Computed values

[r2SCAN+rVV10] C14H14FNO2 (P-1): formation energy = -0.3 eV per atom
[r2SCAN+rVV10] orthorhombic LaRh (Cmcm, no. 63): formation energy = -0.7 eV per atom; vs measured: formation enthalpy -113 kJ/mol, or -0.584 eV/atom (298 K, high temperature calorimetry)
[r2SCAN+rVV10] triclinic LiH4IO6·H2O (P-1, no. 2): formation energy = -1.0 eV per atom
[r²SCAN] Pr2Pd4P3 (I-4m2): formation energy = -1.1 eV per atom
[GGA-PBEsol] rhombohedral SbGaBr6 (R-3, no. 148): formation energy = -0.8 eV per atom
[r2SCAN+rVV10] monoclinic C13H9AgN4O3 (Cc, no. 9): formation energy = 0.0 eV per atom
[r2SCAN+D3(BJ)-ATM] rhombohedral Mg3Y2O6 (R3m, no. 160) (remark: doubtful: it includes the strain energy of another functional's geometry): formation energy = -3.2 eV per atom
[RPA@r2SCAN] orthorhombic Hf3CP2 (Immm, no. 71): formation energy = -1.1 eV per atom
[r²SCAN] orthorhombic MgNbZnIn (Pmmm, no. 47): formation energy = -0.1 eV per atom
[r2SCAN+rVV10] orthorhombic Al2HfSe5 (Pnma, no. 62): formation energy = -1.1 eV per atom
[r²SCAN] orthorhombic Sr2Pt2Ag (Immm, no. 71): formation energy = -0.8 eV per atom
[HSE] monoclinic Sr2CaWO6 (P21/c, no. 14): formation energy = -2.8 eV per atom
[r²SCAN] triclinic NaCeP2S6 (P-1, no. 2): formation energy = -1.1 eV per atom
[r²SCAN] tetragonal Sc3Au4Zn (P4/mmm, no. 123): formation energy = -0.7 eV per atom
[r²SCAN] rhombohedral Cs2Na2HgAs2 (R-3m, no. 166): formation energy = -0.5 eV per atom
[r²SCAN] Na2Ag3F8 (P-1): formation energy = -1.8 eV per atom
[LDA] CaTaNO2 (I4/mcm): formation energy = -3.0 eV per atom
[LDA] orthorhombic ZrS (Cmcm, no. 63): formation energy = -1.9 eV per atom
[r²SCAN] trigonal Au7Sn2C (P-31m, no. 162): formation energy = 0.5 eV per atom
[BEEF-vdW, with its ensemble's spread] C15 GdFe2 (Fd-3m): formation energy = -0.1 eV per atom; vs measured: formation enthalpy -34.79 kJ/mol (298 K, solution calorimetry in molten Al)
[r2SCAN+rVV10] triclinic C16H20N8O8Zn (P-1, no. 2): formation energy = -0.4 eV per atom
[LAK] orthorhombic In3PS3 (Pmn21, no. 31): formation energy = -0.7 eV per atom
[r2SCAN+rVV10] monoclinic ScIn5S4 (P21/m, no. 11): formation energy = -0.9 eV per atom
[r2SCAN+U] monoclinic Li2Al2CrO5 (C2/m, no. 12): formation energy = -2.7 eV per atom